Calculated properties

| Compound | Space group | Method | Volume per atom [A^3/atom] | experiment |
|---|---|---|---|---|
| CrV₃(PO₄)₆ | R3, #146 | r2SCAN+U | 12.6 | - |
| calcium zinc nitride Ca₂ZnN₂ | I4/mmm, #139 | r2SCAN | 15.9 | volume = 16.26 Å³/atom (diffraction) |